Calculated properties

[r2SCAN meta-GGA] Hf3TiC4 [Pm-3m]: states at the Fermi level per eV per atom of its element (Hf 5d) = 0.073, states at the Fermi level per eV per atom of its element (Ti 3d) = 0.14, states at the Fermi level per eV per atom of its element (C 2p) = 0.14
[HSE06 hybrid DFT] CdZnTeSe [Cc, No. 9], (20-1) slab, ZnTe termination above CdSe, from the bulk band edges: surface electron affinity = 4.09 eV
[r²SCAN+rVV10] a-Si–Ge–Zn–Ti–O (19.4 at.% Si, 8.7 at.% Ge, 4.2 at.% Zn, 2.4 at.% Ti and 65.3 at.% O) (remark: a learned potential made the glass): mean Born charge (Ge) = 3.24 e, mean Born charge (O) = -1.67 e, mean Born charge (Si) = 3.28 e, mean Born charge (Ti) = 3.69 e, mean Born charge (Zn) = 1.91 e
[HSE06 hybrid DFT] Cs₂ThI₆ [P-3m1, No. 164], (0001) slab, 6.8 Å slab: theoretical smallest direct gap = 4.273 eV
[r²SCAN+rVV10] PrAs [P4/mmm, No. 123]: interband ε2 (0.5 eV) = 38, interband ε2 (0.75 eV) = 24, interband ε2 (1 eV) = 20, interband ε2 (1.25 eV) = 22, interband ε2 (1.5 eV) = 14, interband ε2 (2 eV) = 14
[r2SCAN meta-GGA] YPtP [P-6m2, No. 187], (11-20) slab, 10.2 Å slab: density of states within about 0.2 eV of the Fermi level = 0.305 states/eV per atom
[r²SCAN+rVV10] GeTeSe [C2/m], at 600 K: frequency below which heat is carried (50%) = 60 cm-1, frequency below which heat is carried (90%) = 103 cm-1
[r²SCAN+rVV10] Ba₄SiAs₄ [P4₂/nmc, No. 137]: elastic constant (C11) = 64.2 GPa, elastic constant (C12) = 37.5 GPa, elastic constant (C13) = 20.9 GPa, elastic constant (C33) = 79.5 GPa, elastic constant (C44) = 16.8 GPa, elastic constant (C66) = 34.4 GPa
[r²SCAN+rVV10] Na₃NpI₇ [Cm, No. 8]: layer net moment = 3 μB per formula unit, layer spacing in the crystal = 6.74 Å, shortest contact between layers = 4.20 Å
[r2SCAN meta-GGA] Cd₄Ta₂O₉ [P-3c1, No. 165], (0001) slab: surface energy = 0.75 J/m2
[r2SCAN meta-GGA] GeO2 [Fddd]: volume = 10.4 Å³/atom; vs observed: GeO2 (P42/mnm): volume 9.26 Å³/atom (diffraction)
[r2SCAN meta-GGA] PrNi [Cmcm], (010) surface, ending in Pr over Ni: outer atoms move out from slab middle (Pr) = 0.04 Å
[r2SCAN meta-GGA] a-SnAsSe (atomic ratio Sn:As:Se = 7:25:68) (remark: a learned potential made the glass): static dielectric constant = 11.300
[r²SCAN + spin-orbit coupling] NaMgH₃ [Pnma, No. 62], conduction electrons: Seebeck coefficient at 900 K (doping 1e+18 per cm³) = -662 μV/K, Seebeck coefficient at 900 K (doping 1e+19 per cm³) = -465 μV/K, Seebeck coefficient at 900 K (doping 1e+20 per cm³) = -280 μV/K, Seebeck coefficient at 900 K (doping 1e+21 per cm³) = -150 μV/K
[r²SCAN+U] Mg₆NiO₈ [Fm-3m, No. 225]: elastic constant (C11) = 297 GPa, elastic constant (C12) = 84.3 GPa, elastic constant (C44) = 123 GPa
[r2SCAN meta-GGA] Ti₇VN₈ [Fm-3m, No. 225], (111) slab, a half layer of Ti termination above 4 N: work function = 3.78 eV
[SOGGA11-X] Be2CdHgSe4 [I-4]: theoretical smallest direct gap = 3.960 eV
[r²SCAN+U] LuTiO₃ [Pnma, No. 62]: mean phonon frequency (Lu) = 122 cm-1, mean phonon frequency (Ti) = 310 cm-1, mean phonon frequency (O) = 414 cm-1
[r²SCAN+SOC] Ba2Ag3In4Ga [P-4m2], neutral Ba vacancy, 30-atom cell: density of states within about 0.4 eV of the Fermi level = 0.511 states/eV per atom
[r2SCAN meta-GGA] BaTi₄O₉ [Pmmn, No. 59]: vibrational free energy (50 K) = 68 meV/atom, vibrational free energy (100 K) = 67 meV/atom, vibrational free energy (200 K) = 57 meV/atom, vibrational free energy (298 K) = 41 meV/atom, vibrational free energy (600 K) = -45 meV/atom, vibrational free energy (1000 K) = -214 meV/atom
[r²SCAN+U] K₂Co₃V₂O₈(OH)₂ [C2/m, No. 12]: net magnetic moment = 0.00 μB/atom
[r2SCAN meta-GGA] Hf₂PdZn₃ [Fmmm, No. 69]: interband ε2 (3 eV) = 11, interband ε2 (5 eV) = 9.3
[r²SCAN+rVV10] Au(001)/Pb-terminated PbTiO₃(100) (tetragonal perovskite type) stack (remark: this method failed a lab check: a work of adhesion's change between two substrates): work of separation = 0.75 J/m², work of adhesion (at most twice the metal's surface energy) = 0.75 J/m², contact angle = 117 degrees
[r2SCAN meta-GGA] BaHfTe₂ [Cmcm, No. 63]: density = 6.67 g/cm³, energy above competing phases = 75 meV/atom, cohesive energy = 4.63 eV/atom, states at Fermi level = 0.23 per eV per atom
[r2SCAN meta-GGA] LaGdV2O8 [I-4m2]: formation energy = -3.26 eV/atom
[r²SCAN+rVV10] I-4 ZnIn2Te4(100) on F-43m InP(110): work of separation = 0.453 J/m², shortest distance across = 2.48 Å, interface dipole = 0.268 eV
[r²SCAN+rVV10] a-La–Ti–Hf–O (14.7 at.% La, 11.4 at.% Ti, 9.7 at.% Hf and 64.2 at.% O) (remark: a learned potential made the glass): Cahill-Pohl minimum thermal conductivity at 300 K = 0.84 W/(m K), Cahill-Pohl minimum thermal conductivity at high temperature = 0.93 W/(m K), longitudinal speed of sound = 4.81 km/s, transverse speed of sound = 2.43 km/s
[r2SCAN meta-GGA] La₃Cu₄Zn₇ [C2/m, No. 12]: elastic constant (C11) = 120 GPa, elastic constant (C12) = 51.9 GPa, elastic constant (C13) = 55.1 GPa, elastic constant (C22) = 129 GPa, elastic constant (C23) = 66.7 GPa, elastic constant (C33) = 113 GPa
[r²SCAN + spin-orbit coupling] D022 VAl₃ [I4/mmm, No. 139] (remark: The undoped crystal's own electrons and holes change the coefficient by 10 μV/K or more up to 10²¹ per cm³ at 300 K, up to 10²¹ at 600 K and up to 10²¹ at 900 K, and the second set's often at heavier doping and lower temperature too. Those values hang on the overlap, and on giving electrons and holes the same relaxation time. HSE06 gives these bands no gap): undoped conductivity over relaxation time (300 K) = 27 ×10¹⁸ per Ω m s, undoped conductivity over relaxation time (600 K) = 35 ×10¹⁸ per Ω m s, undoped conductivity over relaxation time (900 K) = 44 ×10¹⁸ per Ω m s
[r²SCAN+rVV10] ordered Cs₀.₂K₀.₈Cl [Immm, No. 71]: hole mass (along b) = 0.45 m_e, hole mass (along a) = 38 m_e
[r²SCAN+rVV10] Cs₂U₂PuTe₆ [C2/m, No. 12]: nearest neighbours (U–Te) = 3.11 Å, nearest neighbours (Pu–Te) = 3.14 Å, nearest neighbours (Cs–Te) = 3.80 Å
[HSE06 hybrid DFT] Rb₂CdZn₃F₁₂ [R-3m, No. 166]: theoretical gap of one spin = 7.10 eV